{"formula": "HoSe", "sg": "I4/mmm", "xc": "r²SCAN", "volume per atom [Å³ per atom]": 24.2, "measured": "HoSe (Fm-3m): volume = 22.91 Å³/atom (diffraction)"}